PBEsol+DMFT predicts that PdC2 [Pa-3] has an electronic specific-heat coefficient γ of 2.025 mJ/(mol K²).
a learned potential, harmonic, at constant volume, without any electrons' part, on a structure that the potential relaxed and DFT didn't predicts that Y5Ir4Si10 [P4/mbm, #127] has a MLIP harmonic CV(298 K) of 424 J/(mol K).
r²SCAN+rVV10 predicts that Ti2SbSe2 [R-3m] has a convex hull distance ΔE_hull of 153 meV/atom, an E_coh of 4.55 eV per atom, a Fermi-level density of states of 0.89 per eV per atom, a band value of the electronic specific heat coefficient of 10.50 mJ/(mol K²), a volumetric mass density of 5.59 g/cm3 and an energy of formation including the spin-orbit interaction of -0.944 eV per atom.
r2SCAN predicts that Ca2Ni2Zn [Immm] has a convex hull distance ΔE_hull of 0.0 meV/atom, an E_coh of 3.19 eV per atom, a Fermi-level density of states of 0.51 per eV per atom, a band value of the electronic specific heat coefficient of 6.05 mJ/(mol K²) and a volumetric mass density of 4.62 g/cm3.
PBEsol+DMFT predicts that FeCr2S4 [C2/m] has an electronic specific-heat coefficient γ of 16.268 mJ/(mol K²).
r²SCAN+rVV10 predicts that NbPtTe5 [Cmcm, #63] has a convex hull distance ΔE_hull of 0.0 meV/atom, an E_coh of 4.07 eV per atom, a Fermi-level density of states of 0.21 per eV per atom, a band value of the electronic specific heat coefficient of 3.50 mJ/(mol K²), a volumetric mass density of 7.81 g/cm3 and an energy of formation including the spin-orbit interaction of -0.428 eV per atom.
r2SCAN gives UOs3 [Pm-3m, #221] a convex hull distance ΔE_hull of 0.0 meV/atom, an E_coh of 7.63 eV per atom, a Fermi-level density of states of 0.68 per eV per atom, a band value of the electronic specific heat coefficient of 6.40 mJ/(mol K²), a volumetric mass density of 20.9 g/cm3 and an energy of formation including the spin-orbit interaction of -0.236 eV per atom.
r2SCAN gives AuAl5S8 [F-43m] a molar heat capacity at constant volume at 50 K of 50 J/(mol K), a molar heat capacity at constant volume at 100 K of 139 J/(mol K), a molar heat capacity at constant volume at 200 K of 256 J/(mol K), a molar heat capacity at constant volume at 298 K of 301 J/(mol K), a molar heat capacity at constant volume at 600 K of 336 J/(mol K) and a molar heat capacity at constant volume at 1000 K of 344 J/(mol K).
r2SCAN gives BaAuAl3 [I4mm] a convex hull distance ΔE_hull of 0.0 meV/atom, an E_coh of 3.75 eV per atom, a Fermi-level density of states of 0.44 per eV per atom, a band value of the electronic specific heat coefficient of 5.20 mJ/(mol K²), a volumetric mass density of 6.00 g/cm3 and an energy of formation including the spin-orbit interaction of -0.517 eV per atom.
PBEsol+DMFT predicts that Ba2CoAl [R3m, #160] has an electronic specific-heat coefficient γ of 7.864 mJ/(mol K²).
r2SCAN predicts that FePt3 [I4/mmm, #139] has a convex hull distance ΔE_hull of 47 meV/atom, an E_coh of 5.68 eV per atom, a Fermi-level density of states of 0.78 per eV per atom, a band value of the electronic specific heat coefficient of 7.36 mJ/(mol K²), a volumetric mass density of 18.09 g/cm3 and an energy of formation including the spin-orbit interaction of -0.237 eV per atom. As measured, FePt3 (Pm-3m) has a formation enthalpy of -82.78 kJ/mol (high-temperature direct synthesis calorimetry). As measured, FePt3 (isoferroplatinum, Pm-3m) has a density of 18.41 g/cm³ (calculated from X-ray cell).
r2SCAN gives Sc4Ni3Zn [P4/mmm, #123] a convex hull distance ΔE_hull of 19 meV/atom, an E_coh of 4.38 eV per atom, a Fermi-level density of states of 0.69 per eV per atom, a band value of the electronic specific heat coefficient of 13.04 mJ/(mol K²) and a volumetric mass density of 5.38 g/cm3.
PBEsol+DMFT predicts that Ti4PtZn [Cmmm, #65] has an electronic specific-heat coefficient γ of 12.972 mJ/(mol K²).
r2SCAN gives Hf3Rh2CuAl3 [P-62m] a convex hull distance ΔE_hull of 4 meV/atom, an E_coh of 5.72 eV per atom, a Fermi-level density of states of 0.25 per eV per atom, a band value of the electronic specific heat coefficient of 5.31 mJ/(mol K²), a volumetric mass density of 9.87 g/cm3 and an energy of formation including the spin-orbit interaction of -0.764 eV per atom.
r2SCAN gives sodium tetrafluoroaurate(III) (NaAuF4) [I4/mcm, #140] a molar heat capacity at constant volume at 50 K of 34.2 J/(mol K), a molar heat capacity at constant volume at 100 K of 73.2 J/(mol K), a molar heat capacity at constant volume at 200 K of 111.0 J/(mol K), a molar heat capacity at constant volume at 298 K of 127.2 J/(mol K), a molar heat capacity at constant volume at 600 K of 142.8 J/(mol K) and a molar heat capacity at constant volume at 1000 K of 147.0 J/(mol K).
r2SCAN predicts that Ca2Ir2Zn [Immm, #71] has a convex hull distance ΔE_hull of 25 meV/atom, an E_coh of 4.47 eV per atom, a Fermi-level density of states of 0.44 per eV per atom, a band value of the electronic specific heat coefficient of 5.15 mJ/(mol K²), a volumetric mass density of 8.62 g/cm3 and an energy of formation including the spin-orbit interaction of -0.488 eV per atom.
r2SCAN gives MgRuGe [I4mm, #107] a convex hull distance ΔE_hull of 44 meV/atom, an E_coh of 4.29 eV per atom, a Fermi-level density of states of 0.10 per eV per atom, a band value of the electronic specific heat coefficient of 0.72 mJ/(mol K²) and a volumetric mass density of 7.22 g/cm3.
r2SCAN gives amorphous Ta76Mo19Ni5 (remark: a learned potential made the glass; some cells are partly ordered) a phonon entropy at 300 K of 4.68 k_B per atom and a ZPE of 24.8 meV/atom.
PBEsol+DMFT predicts that ScCo2 [P6_3/mmc, #194] has an electronic specific-heat coefficient γ of 11.208 mJ/(mol K²). Experiment gives ScCo2 (MgCu2 type, Fd-3m) a Sommerfeld coefficient of 24.39 mJ/(mol K²).
r2SCAN gives Y5Fe2Ag [I4/mcm] a convex hull distance ΔE_hull of 77 meV/atom, an E_coh of 4.11 eV per atom, a Fermi-level density of states of 0.73 per eV per atom, a band value of the electronic specific heat coefficient of 13.84 mJ/(mol K²) and a volumetric mass density of 5.45 g/cm3.
PBEsol+DMFT gives AlNi2Cu5 [C2/m, #12] an electronic specific-heat coefficient γ of 9.136 mJ/(mol K²).
r2SCAN gives LaSc2Co [P4/mmm] a convex hull distance ΔE_hull of 29 meV/atom, an E_coh of 4.30 eV per atom, a Fermi-level density of states of 0.86 per eV per atom, a band value of the electronic specific heat coefficient of 8.16 mJ/(mol K²) and a volumetric mass density of 5.18 g/cm3.
r2SCAN gives CaY3Ag4 [P4/mmm] a convex hull distance ΔE_hull of 7 meV/atom, an E_coh of 3.55 eV per atom, a Fermi-level density of states of 0.60 per eV per atom, a band value of the electronic specific heat coefficient of 11.28 mJ/(mol K²) and a volumetric mass density of 6.35 g/cm3.
r2SCAN predicts that Ti2Ir2PdCuAl2 [P-4m2, #115] has a convex hull distance ΔE_hull of 27 meV/atom, an E_coh of 5.66 eV per atom, a Fermi-level density of states of 0.64 per eV per atom, a band value of the electronic specific heat coefficient of 12.00 mJ/(mol K²), a volumetric mass density of 10.25 g/cm3 and an energy of formation including the spin-orbit interaction of -0.807 eV per atom.
PBEsol+DMFT gives CrRu2Zn2 [I4/mmm, #139] an electronic specific-heat coefficient γ of 12.290 mJ/(mol K²).
r2SCAN predicts that Mg3Pt2Zn2 [C2/m, #12] has a convex hull distance ΔE_hull of 105 meV/atom, an E_coh of 3.32 eV per atom, a Fermi-level density of states of 0.30 per eV per atom, a band value of the electronic specific heat coefficient of 4.97 mJ/(mol K²), a volumetric mass density of 8.99 g/cm3 and an energy of formation including the spin-orbit interaction of -0.523 eV per atom.
r²SCAN+rVV10 gives Rb2Pd2Hg [R-3m, #166] a convex hull distance ΔE_hull of 9 meV/atom, an E_coh of 2.40 eV per atom, a Fermi-level density of states of 0.42 per eV per atom, a band value of the electronic specific heat coefficient of 5.00 mJ/(mol K²), a volumetric mass density of 5.01 g/cm3 and an energy of formation including the spin-orbit interaction of -0.155 eV per atom.
r2SCAN gives SmPd2Ge2 [I4/mmm, #139] a phonon entropy at 50 K of 28.0 J/(mol K), a phonon entropy at 100 K of 78.0 J/(mol K), a phonon entropy at 200 K of 150.5 J/(mol K), a phonon entropy at 298 K of 197.0 J/(mol K), a phonon entropy at 600 K of 282.5 J/(mol K) and a phonon entropy at 1000 K of 346.0 J/(mol K).
r2SCAN predicts that Ca6NiAg2 [P21/c] has a convex hull distance ΔE_hull of 47 meV/atom, an E_coh of 2.68 eV per atom, a Fermi-level density of states of 0.54 per eV per atom, a band value of the electronic specific heat coefficient of 11.52 mJ/(mol K²) and a volumetric mass density of 3.07 g/cm3.
r2SCAN predicts that Ti2PdAu [P4/mmm, #123] has a convex hull distance ΔE_hull of 60 meV/atom, an E_coh of 4.70 eV per atom, a Fermi-level density of states of 0.81 per eV per atom, a band value of the electronic specific heat coefficient of 7.64 mJ/(mol K²), a volumetric mass density of 10.26 g/cm3 and an energy of formation including the spin-orbit interaction of -0.498 eV per atom.
r2SCAN predicts that alpha-gallium oxide hydroxide (GaO(OH)) [Pnma, #62] has a phonon entropy at 50 K of 1.6 J/(mol K), a phonon entropy at 100 K of 9.2 J/(mol K), a phonon entropy at 200 K of 30.0 J/(mol K), a phonon entropy at 298 K of 50.4 J/(mol K), a phonon entropy at 600 K of 99.6 J/(mol K) and a phonon entropy at 1000 K of 142.4 J/(mol K). As measured, it has a standard entropy of 51.6 J/(mol K) (298.15 K, low-temperature heat capacity calorimetry).
r2SCAN predicts that MnRhPtIn [I-4m2, #119] has a convex hull distance ΔE_hull of 35 meV/atom, an E_coh of 4.79 eV per atom, a Fermi-level density of states of 0.17 per eV per atom, a band value of the electronic specific heat coefficient of 1.60 mJ/(mol K²), a volumetric mass density of 12.38 g/cm3 and an energy of formation including the spin-orbit interaction of -0.587 eV per atom.